Simulation summary

When Pd8Zn2P (space group C2/m) is calculated with DFT-r2SCAN, the net moment is 0.00 μB/atom.
When monoclinic Ti5Cr3C2N2 (space group C2) (at the lattice parameters of Ti5Mo3C2N2) is calculated with DFT-HSE06 (remark: doubtful), the net moment is 0.35 μB/atom.
We ran r²SCAN+rVV10 on MgSiB3 (space group P-3m1) and found that its net moment is 0.00 μB/atom.
We ran DFT-PBEsol on cubic Ba2ZnTeO6 (space group Fm-3m) and found that its net moment is 0.00 μB/atom.
We ran r²SCAN+rVV10 on the (010) orthorhombic V2FePt3 surface (space group Cmmm) (22.6 Å thick layer) (remark: not the ground state; doubtful) and found that its net moment is 0.64 μB/atom.
When tetragonal LaVMnP2 (space group I-4m2) (at the lattice parameters of SrVMnP2) is calculated with DFT-HSE06 (remark: doubtful), the net moment is 0.32 μB/atom.
We ran DFT-r2SCAN on tetragonal CsInTe2 (space group I4/mcm) and found that its net moment is 0.00 μB/atom.
We ran DFT-PBEsol on SrSn2As2 (space group R-3m) and found that its net moment is 0.00 μB/atom.
We ran r²SCAN+rVV10 on trigonal Cu2MgTe2 (space group P-3m1) and found that its net moment is 0.00 μB/atom.
When cubic Ag26CrF27 (space group Fm-3m) is calculated with DFT-r2SCAN (remark: the magnetic order is undecided), the net moment is 0.06 μB/atom.
We ran DFT-PBEsol on tetragonal LiAg2Sb (space group I4/mmm) and found that its net moment is 0.00 μB/atom.
When tetragonal K2Li4SrGe24P24 (space group P4/m) is calculated with DFT-r2SCAN, the net moment is 0.00 μB/atom.
We ran v2-sregTM on trigonal CrSeTe (space group P3m1) and found that its net moment is 0.82 μB/atom.
We ran r²SCAN+U on monoclinic Co2P5O15 (space group P2/c) and found that its net moment is 0.00 μB/atom.
When Ta10As3Se2 (space group Cmme) is calculated with r²SCAN+rVV10, the net moment is 0.00 μB/atom.
When monoclinic Li2Mn(HPO4)(PO4) (space group P2_1) is calculated with r²SCAN+U, the net moment is 0.00 μB/atom.
We ran DFT-r2SCAN on orthorhombic UVB4 (space group Pbam) and found that its net moment is 0.00 μB/atom.
When cubic ScPd2Bi (space group Fm-3m) is calculated with r²SCAN+rVV10, the net moment is 0.00 μB/atom.
We ran rMS-RPBEl on cubic IrCo7 (space group Fm-3m) and found that its net moment is 1.71 μB/atom.
We ran DFT (LDA) on cubic Ni6MnBi (space group Fm-3m) (superlattice period 1 + 1) and found that its net moment is 0.54 μB/atom.
We ran r²SCAN+rVV10 on Sr6Bi2PSe (space group P21/c) and found that its net moment is 0.10 μB/atom.
We ran PBEsol+SOC on M'-gadolinium orthotantalate (-1% (001) biaxial strain) and found that its net moment is 1.16 μB/atom. As measured, unstrained GdTaO4 (C2/c) has a saturation moment per atom of 1.147 μB (powder, saturating magnetisation at 2 K and 9 T).
When orthorhombic PuO2Cl2 (space group Pnma) is calculated with DFT-r2SCAN, the net moment is 0.40 μB/atom.
We ran DFT-r2SCAN on hexagonal Nb3Co2In3 (space group P-62m) and found that its net moment is 0.29 μB/atom.
When LiIrSe2 (space group R-3m) is calculated with r²SCAN+rVV10, the net moment is 0.00 μB/atom.
We ran DFT-r2SCAN on orthorhombic AlGe3N5 (space group Cmc2_1) and found that its net moment is 0.00 μB/atom.
When trigonal Cu5FeRh6O13 (space group P3m1) is calculated with r²SCAN+U (remark: the magnetic order is undecided), the net moment is 0.00 μB/atom.
When Li3Cu12InTi4Te16 (space group I-43m) is calculated with DFT-r2SCAN, the net moment is 0.00 μB/atom.
We ran r²SCAN+rVV10 on La6CoTe2 (space group P-62m) and found that its net moment is 0.00 μB/atom.
When tetragonal CuTa2O6 (copper(II) tantalate) (space group P4_2/mnm) is calculated with DFT-r2SCAN, the net moment is 0.11 μB/atom.
We ran DFT-r2SCAN on monoclinic Sr2MnPbTe4 (space group P2/m) and found that its net moment is 0.62 μB/atom.
When tetragonal Li2CuBN2 (space group P4_2/mnm) is calculated with r²SCAN+rVV10, the net moment is 0.00 μB/atom.